First-principles data

Pb3CuGe5O14 (C2/c) by r²SCAN -> distance to the convex hull 4 meV per atom, cohesive energy (E_coh) 4.72 eV atom⁻¹, D_calc 6.67 g cm⁻³, heat of formation with spin-orbit effects included -1.568 eV atom⁻¹
Ac3OsBr3 (P2_1/m) by r2SCAN+rVV10 -> bare plasma frequency ω_pl 0.49 eV, root-mean-square Fermi velocity 2.55 ×10⁵ m/s, figure of merit ρ_0λ 590 ×10⁻¹⁶ Ω m², plasma frequency along the direction where it is lowest 0.19 eV, ω_p,max 0.79 eV, product of bulk resistivity and mean free path (ρ_0λ) along the optimal axis 238 ×10⁻¹⁶ Ω m²
ErRh2Si2 (I4/mmm) by r²SCAN -> rigidity modulus 96.2 GPa, E-modulus 243 GPa, Poisson's ratio 0.26, D_calc 8.91 g cm⁻³, bulk modulus 171 GPa, universal elastic anisotropy (A_U) 0.23
Sc2IrGa (Fm-3m), 193Ir Mössbauer spectrum by r²SCAN -> Ir isomer shift relative to Ir metal 1.50 mm/s, iridium quadrupole splitting Δ 0.00 mm/s
GdNi2Hg (Pmma) by r²SCAN -> zz component of the Gd electric-field-gradient tensor in its principal axis system 4.47 ×10²¹ V/m², (V_xx − V_yy)/V_zz at the Gd site 0.28, magnitude of C_Q(Gd) 137 MHz, highest pure quadrupole resonance frequency of gadolinium 69.6 MHz
IrGaS (Pmn2_1) by PET-OMat-S (machine-learned potential) (remark: without LO-TO splitting) -> ω_max(Γ) 417 cm⁻¹
VCu2Au3 (P4/mmm) by r²SCAN -> calculated energy gap including spin-orbit interaction 0.00 eV
HfO2, Ti migration by the interstitial mechanism, polar orthorhombic, charge +4 by r²SCAN (remark: this method missed its lab check) -> migration energy along the [0 0 1] direction 2.52 eV
W18O49 (P2/m) by B3LYP -> ΔH_f -2.30 eV atom⁻¹; vs measured: formation enthalpy -13800 kJ/mol (monoclinic)
Tl2PdCl4 (P4/mmm) by r2SCAN+rVV10 (remark: without LO-TO splitting) -> ω_max(Γ) 317 cm⁻¹; vs measured: highest zone-centre phonon 325.5 cm⁻¹ (powder, far-infrared absorption)
HfSe0.741S1.259 (P-3m1), substitutionally disordered alloy by r2SCAN+rVV10 -> ΔE_mix 2.7 meV per atom, regular solution parameter Ω 0.017 eV per shared site, D_calc 6.52 g cm⁻³, relative volume deviation from Vegard's law 0.6 %
VZn (P4/mmm) by r²SCAN -> bare plasma frequency ω_pl 3.68 eV, root-mean-square Fermi velocity 3.81 ×10⁵ m/s, figure of merit ρ_0λ 14.9 ×10⁻¹⁶ Ω m², plasma frequency along the direction where it is lowest 3.47 eV, ω_p,max 3.78 eV, product of bulk resistivity and mean free path (ρ_0λ) along the optimal axis 14.3 ×10⁻¹⁶ Ω m²